| Formula | Symmetry | System | Functional | Result | observed |
|---|---|---|---|---|---|
| monoclinic Al4B2CoO10 | P2_1/c, no. 14 | at 300 K | r2SCAN+U | phonon thermal conductivity 12 W/m·K; phonon thermal conductivity of the isotopically pure crystal 12 W/m·K; lattice thermal conductivity including grain-boundary scattering (100 nm grains) 7.7 W/m·K; phonon thermal diffusivity 4.1 mm²/s; volumetric heat capacity at constant volume 2.98 MJ/(m³ K); heat-capacity-weighted relative anharmonic linewidth (% of phonon frequency) 0.99 | - |
| monoclinic In2Li2S6Si | Cc, no. 9 | - | hybrid DFT (HSE06) | calculated minimum direct band gap 3.26 eV; calculated energy gap including spin-orbit interaction 3.26 eV | band gap 3.61 eV (powder) |
| 1T-PtSe2 | - | substitutional Ru on the Pt site, 1 in 9 | optPBE-vdW | ΔE_sub 0.56 eV | - |
| orthorhombic C9H19AlN2 | Pmmn, no. 59 | - | r2SCAN+rVV10 | shortest H–C bond length 1.08 angstrom; shortest N–C bond length 1.33 angstrom; shortest N–Al bond length 1.90 angstrom | - |
| tetragonal Cu2S4SnZn | I-4, no. 82 | - | HSE06+SOC | intrinsic electrical conductivity divided by the relaxation time at 900 K 0.0019 ×10¹⁸ per Ω m s | - |
| monoclinic S4SiSr2(001) slab | P2_1/m, no. 11 | terminated by Sr over S, from the bulk band edges | DFT (r2SCAN) | surface IP 4.49 eV | - |
| monoclinic C16H8Ag2F6N2O4 | C2/c, no. 15 | - | r2SCAN+rVV10 | elastic stiffness constant C11 37.3 GPa; elastic stiffness constant C12 15.5 GPa; elastic stiffness constant C13 15.9 GPa; elastic stiffness constant C22 21.5 GPa; elastic stiffness constant C23 15.4 GPa; elastic stiffness constant C33 20.0 GPa | - |
| tetragonal CuF6Mo | I4/mmm, no. 139 | - | r2SCAN+U | fully spin-polarised energy range at the top of the valence band 0.24 eV; opposite-spin CBM relative to the overall CBM 1.37 eV | - |
| triclinic BaLa3O12Ti4 | P1, no. 1 | - | r2SCAN+U | mean atoms-in-molecules (AIM) charge on Ba 1.54 e; mean atoms-in-molecules (AIM) charge on La 2.14 e; mean atoms-in-molecules (AIM) charge on Ti 2.12 e; mean atoms-in-molecules (AIM) charge on O -1.37 e | - |
| orthorhombic AgBiNa2 | Cmcm, no. 63 | - | SevenNet-0 (machine-learned potential) | frequency of the lowest Γ-point optical mode (negative values denote imaginary frequencies) 39.89 1/cm | - |
| tetragonal Al3Ga4MgSr2 | P-4m2, no. 115 | - | DFT (r2SCAN) | reflectivity at 450 nm 59 %; reflectivity at 550 nm 61 %; reflectivity at 633 nm 54 %; reflectivity at 650 nm 52 % | - |
| monoclinic F5InMn | C2/c, no. 15 | - | r2SCAN+U and HSE06 | strongest IR peak position 540 1/cm; integrated molar absorption coefficient of the strongest IR band 449 km/mol; IR intensity summed over all modes 1693 km/mol; ωLO,max 636 1/cm | - |
| rhombohedral AgLi4Np3Se8 | R-3m, no. 166 | - | DFT (r2SCAN) | mean atoms-in-molecules (AIM) charge on Li 0.91 e; mean atoms-in-molecules (AIM) charge on Ag 0.42 e; mean atoms-in-molecules (AIM) charge on Np 1.85 e; mean atoms-in-molecules (AIM) charge on Se -1.20 e | - |
| tetragonal Co2HfSi2 | I4/mmm, no. 139 | neutral vacant Co site, Co-rich | DFT (r2SCAN) | formation energy before geometry optimization 1.89 eV; change in net magnetisation 0.0 μ_B | - |
| LaAu2Al4Ge | P4/nmm | - | DFT (r2SCAN) | Al 3p orbital occupancy per atom 2.2; centroid of the occupied Al 3p PDOS (EF = 0) -4.09 eV; Ge 4s orbital occupancy per atom 1.3; centroid of the occupied Ge 4s PDOS (EF = 0) -9.23 eV; Ge 4p orbital occupancy per atom 3.1; centroid of the occupied Ge 4p PDOS (EF = 0) -3.45 eV | - |
| Y6Co2Sn | Immm | - | DFT (r2SCAN) | Co spin moment magnitude (with SOC) 1.08 μ_B; total spin magnetic moment with spin-orbit coupling 0.22 μB per formula unit | - |